SiF₄ (I4̄3m)
functional: PET-OMat-S+D3(BJ) (machine-learned potential)
atomic volume: 15.9 A^3/atom
expt.: volume = 15.83 Å³/atom (diffraction)

K3Ac(BO3)2 (P-3m1)
functional: r²SCAN
principal EFG component Vzz at the Ac site: -24.4 ×10²¹ V/m²
ηQ(Ac): 0.00
principal EFG component Vzz at the B site: 2.68 ×10²¹ V/m²
ηQ(B): 0.00
magnitude of e²qQ/h at the B site: 2.63 MHz
highest B NQR frequency: 1.32 MHz

SrGe₂P₂ (P4₂mc), selenium dopant on a phosphorus site
functional: DD-RSH-CAM
remark: further charges may be stable
trap level Et − Ev (+1/0): 1.11 eV
trap depth Ec − Et (+1/0): 0.01 eV

RbCr(SO4)2 (P-3), at 300 K
functional: r²SCAN+U
median vg of heat-carrying phonons: 2.8 km/s

Sc₄CoNi₂Ir (R3̄m)
functional: r²SCAN
local magnetic moment on Co: 1.47 Bohr magnetons
local magnetic moment on Ni: 0.59 Bohr magnetons
local magnetic moment on Ir: 0.18 Bohr magnetons

Pb₂YbSbO₆ (C2/m)
functional: r²SCAN shifted to the HSE06 gap
long-wavelength limit of the optical refractive index n∞: 2.10
high-frequency dielectric constant: 4.42
refractive index n (λ = 589 nm): 2.14
long-wavelength Δn: 0.019
birefringence value (Δn) at λ = 589 nm: 0.025
Abbe's number: 36

Sc₈CP₃Se₃ (R3̄m)
functional: r²SCAN
color coordinate L*: 58
CIE a*: 0.00
CIE 1976 b* coordinate: -11
C* (CIELAB color): 11

Pr2O2Se (P-3m1), at 600 K
functional: r²SCAN
percentage ratio of third-order to harmonic forces under classical thermal sampling: 21
percent 4-phonon contribution to τ⁻¹ of heat-carrying phonons: 10
off-diagonal contribution to lattice thermal conductivity in percent: 3

C₁₄H₁₄ClNO₅ (P2₁)
functional: r²SCAN+rVV10 shifted to the HSE06 gap
direct absorption onset at α = 1 μm⁻¹: 4.26 eV
theoretical absorption edge offset above Eg: 1.20 eV
direct absorption onset at α = 10 μm⁻¹: 4.47 eV
linear absorption coefficient (direct transitions, 589 nm): 0.00 per μm
limiting efficiency of a 0.5-micrometre-thick solar cell based on the direct absorption spectrum: 0.5 %

RhIrO₄ (Cmmm), Ir-193 Mossbauer data
functional: r²SCAN
Ir isomer shift δ (vs. Ir metal): -0.42 mm/s

BiS₂(101) surface (P2₁), outermost layer S, subsurface Bi
functional: r²SCAN+rVV10
displacement of surface sulfur atoms away from the middle of the slab: -0.07 angstrom

Li₂HgSnS₂Te₂ (C2), applied [010]–[001] shear of +5.4%
functional: PET-MAD-S 1.6 (machine-learned potential)
energy difference ΔE with respect to the unstrained lattice: 4.910 meV atom⁻¹
τ_shear: 1.079 GPa

Ca₃SiO₄Br₂(010) surface (P1̄), film thickness 14.6 Å
functional: GGA-PBEsol
E_vac − E_VBM: 6.02 eV

SrCoRuO₆(101̄1) surface (P312), outermost layer 2 O, subsurface Co, from the bulk band edges
functional: r²SCAN+U
E_vac − E_VBM: 6.44 eV

ordered Mg₀.₅Cd₀.₅Se (Cm)
functional: r²SCAN+rVV10
E_above_hull: 13 meV atom⁻¹
atomisation energy per atom: 3.22 eV/atom
D_calc: 4.50 g/cm^3

Al₃Y₃AgCuZn (P6̄)
functional: GGA-PBEsol
near-Fermi-level density of states (DOS, window half-width ≈ 0.2 eV): 0.536 states/eV per atom

Nb₂Pd (I4/mcm)
functional: SevenNet-l3i5 (machine-learned potential)
enthalpy of formation: -0.09 eV/atom

La₃Al₂ (P4₂/mnm)
functional: r²SCAN
remark: the magnetic order is undecided
net magnetic moment μ: 0.00 Bohr magnetons per atom

NbNi₂Ag (P4/mmm)
functional: r²SCAN
wavenumber of the lowest-lying optical phonon at the Brillouin zone centre (negative if imaginary): 110.4 1/cm

Li₂TlMnBr₆ (R3̄)
functional: HSE
theoretical band gap: 1.38 eV

Sr₃In₆Sn₅ (Pmmn)
functional: r²SCAN
enthalpy of formation: -0.35 eV/atom

rhombohedral BiFeO₃
functional: r²SCAN+U
density of states effective mass for electrons: 3.9 m0
effective conduction band density of states (300 K): 1.9e+20 cm^-3
splitting between the lowest CB and the next like-spin CB: 0.09 eV
mh: 1.8 m0
hole DOS effective mass: 6.8 m0
valence-band effective DOS at 300 K: 4.4e+20 cm^-3

KNa2O(OH) (I4mm), K vacancy
functional: r²SCAN with HSE06 band edges
remark: further charges may be stable
ZPL energy for electron capture by the 0 charge state: 2.56 eV
E_rel (e⁻ capture at q = 0): 0.88 eV
avg. phonon energy (e⁻ capture at q = 0): 77 meV
lower-bound estimate of the Huang–Rhys parameter S for electron trapping in charge state 0: 11.5
classical CC-diagram barrier to nonradiative electron trapping by a defect of charge 0: 0.80 eV
PL band maximum ħω_max for radiative capture of a CBM electron in charge state 0: 1.68 eV

Li₃HoEr₂Se₆ (C2/m)
functional: r²SCAN
Ho 5d orbital occupancy per atom: 1.8
Er 5d orbital occupancy per atom: 1.8
Se 4p orbital occupancy per atom: 4.9
band center ε_4p − E_VBM of occupied Se states: -1.92 eV

Ir₂PdSi₂(100) surface (P4/mbm), film thickness 17.5 Å
functional: GGA-PBEsol
vacuum work function: 5.09 eV

Ca₂Zn₄AlGe₃ (P4̄m2)
functional: r²SCAN
intensity reflection coefficient at 450 nm: 58 %
intensity reflection coefficient at 550 nm: 50 %
intensity reflection coefficient at 633 nm: 49 %
intensity reflection coefficient at 650 nm: 48 %

PtS (P4₂/m), +1.5% (001) biaxial strain, out-of-plane dimension fixed
functional: r²SCAN
remark: without LO-TO splitting
highest phonon wavenumber at q = 0 (without LO–TO splitting): 428 1/cm

SrRhPdP2 (I-4m2), (100) surface, 6.2 Å film
functional: r²SCAN
vacuum work function: 3.67 eV

Cs₂MoOS₃ (Pnma)
functional: r²SCAN+rVV10
E_above_hull: 5 meV atom⁻¹
atomisation energy per atom: 4.28 eV/atom
D_calc: 3.71 g/cm^3

L10 PdAu
functional: r²SCAN
density of states at the Fermi energy including spin-orbit interaction: 0.53 per eV per atom

quartz-type GeO₂, biaxial ε∥ = +3%, (0001) plane
functional: DFT-LDA
wavenumber of the lowest-lying optical phonon at the Brillouin zone centre (negative if imaginary): 108.7 1/cm
mean high-frequency relative permittivity: 3.231
long-wavelength refractive index n∞ averaged over polarisation directions: 1.798
linear birefringence (e-ray index minus o-ray index): 0.024
expt.: unstrained GeO2 (P42/mnm): electronic permittivity = 4.1 (in the basal plane); unstrained GeO2 (hexagonal, P3121): size of the birefringence = 0.04; unstrained GeO2 (quartz, P3121): refractive index = 1.735

Ga₂S₃ (I4₁md), uniaxial [001] strain of +2%, laterally clamped
functional: HSE
theoretical min. direct gap: 3.606 eV
energy difference ΔE with respect to the unstrained lattice: 1.451 meV atom⁻¹
axial stress under uniaxial loading (tensile positive): 1.115 GPa
expt.: unstrained Ga2S3 (monoclinic, Cc): band gap = 3.05 eV (single crystal, 300 K, thermoreflectance)